First-principles data

r2SCAN+rVV10 shifted to the HSE06 gap predicts that rhombohedral Br8Ca3Hg [R-3m, #166] has a refractive index extrapolated to infinite wavelength of 1.89, a clamped-ion dielectric permittivity ε(∞) of 3.56, an index of refraction n for 589 nm light of 1.95, a long-wavelength Δn of 0.035, an optical anisotropy Δn (589 nm) of 0.036 and a V_d of 19.
Eliashberg theory (on r2SCAN's linear response, with PBEsol's spin-orbit correction) predicts that InTe-II has a Sommerfeld coefficient γ (r2SCAN, SOC-corrected where applicable) of 3.77 mJ/(mol K²), an anisotropic Eliashberg Tc with the r2SCAN functional (incl. SOC correction, if any) of 3.6 K, a λ of 0.81, a superconducting critical temperature T_c (isotropic Migdal–Eliashberg, r2SCAN, with any spin–orbit coupling correction) of 3.5 K, a relative spread of the superconducting gap over the Fermi surface (r2SCAN, with any SOC correction) of 26 % and an intrinsic London penetration depth from r²SCAN, with any correction for spin-orbit coupling of 40 nm. Measurements on it find an electron–phonon coupling constant of 0.63 (cubic rocksalt, by McMillan's formula, specific heat with McMillan formula).